First-principles data

| formula | symmetry | case | theory | remark | result | measured |
|---|---|---|---|---|---|---|
| FePO4 | C2221 | - | r²SCAN+U shifted to the HSE06 gap | - | absorption threshold for vertical transitions at α = 1 μm⁻¹ 4.31 eV; calculated absorption threshold measured from the band-gap energy 0.01 eV; absorption threshold for vertical transitions at α = 10 μm⁻¹ 4.48 eV; absorption coefficient at 589 nm from direct transitions 0.00 per μm; photovoltaic efficiency limit of a 0.5 μm film from direct optical transitions 0.0 % | - |
| C$_{28}$H$_{26}$Cu$_2$N$_6$S$_4$ | P$\bar{1}$ | - | r²SCAN+rVV10 | - | electron effective mass along an axis tilted 6 degrees from [1$\bar{1}$0] 7.0 m₀; effective electron mass m*$_e$ (∥ [110]) 13 m₀ | - |
| CoAl2 | P-62m | - | r2SCAN | - | position of the reflectivity dip 540 nm; reflectance R(λ$_{dip}$) 43 % | - |
| Rh$_5$MnTi$_6$ | Cmmm | - | r2SCAN | - | J$_s$ 0.025 T; spin polarization P at the Fermi energy 6 % | - |
| Co$_2$LaC$_2$ | I4/mmm | - | r2SCAN | - | electric field gradient (EFG) V$_{zz}$ at lanthanum nuclei -17.7 ×10²¹ V/m²; lanthanum electric field gradient (EFG) asymmetry parameter 0.00; La NQCC (absolute value) 88.0 MHz; highest pure quadrupole resonance frequency of lanthanum 18.9 MHz; electric field gradient (EFG) V$_{zz}$ at cobalt nuclei -1.06 ×10²¹ V/m²; cobalt electric field gradient (EFG) asymmetry parameter 0.00 | - |
| VZr$_2$Ba$_3$O$_9$ | C2/m | - | r²SCAN+U | - | elastic stiffness constant C$_{44}$ 102 GPa; elastic stiffness constant C$_{55}$ 106 GPa; elastic stiffness constant C$_{66}$ 99.3 GPa; elastic stiffness constant C$_{15}$ 12.1 GPa; elastic stiffness constant C$_{25}$ 0.2 GPa; elastic stiffness constant C$_{35}$ 4.9 GPa | - |
| Y$_5$CaSe$_6$ | C2/m | - | r2SCAN | - | Fermi-level DOS projected onto Ca 3d orbitals (per eV per Ca atom) 0.25; Fermi-level DOS projected onto Y 4d orbitals (per eV per Y atom) 0.81; Fermi-level DOS projected onto Se 4p orbitals (per eV per Se atom) 0.067 | - |
| Ag$_2$TeSe$_2$S | Cc | - | r²SCAN+rVV10 and r²SCAN | - | elastic stiffness constant C$_{46}$ 3.7 GPa | - |
| UY$_2$Ca$_3$N$_6$ | C2/m | - | HSE06 | - | calculated E$_{gap}$ 2.8 eV | - |
| ScHf2Ti3 | P-62m | - | r2SCAN | - | ħω_p 2.98 eV; root mean square (RMS) electron velocity on the Fermi surface 3.12 ×10⁵ m/s; figure of merit ρ$_{0λ}$ 18.8 ×10⁻¹⁶ Ω m²; minimum plasma frequency 2.55 eV; largest intraband plasma frequency 3.17 eV; ρ × λ (best axis) 17.4 ×10⁻¹⁶ Ω m² | - |
| CaBe2Ge2-type Ni$_2$PrAs$_2$ | - | - | r2SCAN | - | bulk modulus K 127 GPa | - |
| Rb₂KBi₃O₉ | P4/mmm, no. 123 | (101) face | r2SCAN | - | γ$_{surf}$ 0.8 J/m² | - |
| Pt$_2$AgS$_4$ | P2/m | electron carriers | HSE06+SOC | - | thermopower S with 1e+18 carriers/cm³ at 900 K -618 μV/K; thermopower S with 1e+19 carriers/cm³ at 900 K -428 μV/K; thermopower S with 1e+20 carriers/cm³ at 900 K -240 μV/K; thermopower S with 1e+21 carriers/cm³ at 900 K -100 μV/K | - |
| ZrCr$_4$Se$_8$ | P$\bar{3}$m1 | - | PBEsol+DMFT | - | maximum PM-phase persistent d-shell moment 3.037 Bohr magnetons; largest instantaneous d-shell magnetic moment 3.304 Bohr magnetons | - |
| C$_8$H$_9$F$_8$N$_4$NiP | C2/c | - | r²SCAN+rVV10 | - | energy above the ground-state hull 179 meV/atom; E$_{coh}$ 4.70 eV per atom; calculated density 2.34 g/cm^3 | - |
| AgSrO$_2$ | P4/mmm | under uniaxial strain of +1.6% in the [001] direction, other dimensions fixed | LDA | - | lowest optical-branch frequency at the BZ center (negative for an imaginary mode) 85.55 cm^-1 | - |
| AlGaZn$_2$Sr | I4mm | - | r2SCAN | - | bare intraband plasma frequency ħω_p 6.03 eV; lowest principal unscreened plasma frequency 5.75 eV; ħω of the lowest plasmon 12.22 eV; solar-weighted absorptance of an optically thick sample 38 %; fraction of daylight transmitted by a 10-nm-thick film 22 %; hyperbolic bandwidth 0.00 eV | - |
| ScYCa$_4$N$_4$ | P$\bar{3}$m1 | - | r2SCAN | - | total magnetic moment per atom 0.0 μB per atom | - |
| C$_9$H$_4$MnN$_2$O$_4$ | P2$_1$/c | - | r²SCAN+rVV10 shifted to the HSE06 gap | - | absorption threshold for vertical transitions at α = 1 μm⁻¹ 3.93 eV; calculated absorption threshold measured from the band-gap energy 0.00 eV; absorption threshold for vertical transitions at α = 10 μm⁻¹ 5.13 eV; absorption coefficient at 589 nm from direct transitions 0.00 per μm; photovoltaic efficiency limit of a 0.5 μm film from direct optical transitions 0.1 % | - |
| InTi$_2$ScC | P4/mmm | neutral missing C atom (V$_\text{C}$), pure-element reservoirs, 30-atom supercell | r2SCAN | - | ΔE$_f$ 3.1 eV | - |
| MgBa$_2$ | Pnma | - | r2SCAN | - | ħω_p 0.73 eV; root mean square (RMS) electron velocity on the Fermi surface 1.71 ×10⁵ m/s; figure of merit ρ$_{0λ}$ 178 ×10⁻¹⁶ Ω m²; minimum plasma frequency 0.57 eV; largest intraband plasma frequency 0.80 eV; ρ × λ (best axis) 153 ×10⁻¹⁶ Ω m² | - |
| VMnRuIr | F-43m | - | r²SCAN+SOC | - | orbital moment μ$_L$ of V with magnetisation parallel to [1 $\bar{1}$ 1] 0.008 Bohr magnetons | - |
| FeBa$_2$O$_3$F | P4/nmm | - | r²SCAN+U | - | largest phonon frequency in the Brillouin zone 628 cm^-1; highest LO phonon frequency at Γ 607 cm^-1; phonon band center 246 cm^-1; first-moment Debye temperature 473 K; width of the widest forbidden frequency range between phonon bands 22 cm^-1; zero-point energy 45.8 meV/atom | - |
| Sr$_2$BaO$_3$ | P$\bar{3}$m1 | - | LDA (VWN) | - | calculated lowest direct band-gap energy E$_{dir}$ 2.662 eV | - |
| Sc$_2$TeSe | P6$_3$/mmc | - | r2SCAN | - | formation energy -1.6 eV per atom | - |
| Ge$_3$S$_5$ | Pcca | - | r²SCAN+rVV10 | - | calculated density 2.98 g/cm^3; energy relative to competing phases 89 meV/atom; E$_{coh}$ 3.73 eV per atom | - |
| RhPt8Al2 | C2/m | - | r2SCAN | - | average QTAIM atomic volume of Rh 14.0 Å^3; average QTAIM atomic volume of Pt 17.5 Å^3; average QTAIM atomic volume of Al 4.6 Å^3 | - |
| PbRbP | P3m1 | - | r²SCAN+rVV10 shifted to the HSE06 gap | - | ordinary index n$_o$ at 589 nm (E ⊥ c) 3.81; refractive index for 589 nm light polarised parallel to the c-axis 2.75 | - |
| ZnEuGeS$_4$ | Fddd | - | PBE | - | cell parameter a 12.274 Å; cell length b 20.475 Å; lattice parameter c 20.523 Å | a = 12.234, b = 20.398, c = 20.682 Å (296 K, diffraction, on the paper's own axes) |
| PtCuTlCl$_6$ | P312 | - | r²SCAN+rVV10 | - | energy above the ground-state hull 110 meV/atom; E$_{coh}$ 3.06 eV per atom; calculated density 4.75 g/cm^3; formation energy per atom including spin-orbit coupling -0.767 eV per atom | - |
| MnCrAs | P4/nmm | - | r2SCAN | without LO-TO splitting | ω$_{max}$(Γ) 257 cm^-1 | - |
| lithium metavanadate (LiVO$_3$) | Pbcn | - | r2SCAN | - | total magnetic moment per atom 0.0 μB per atom | - |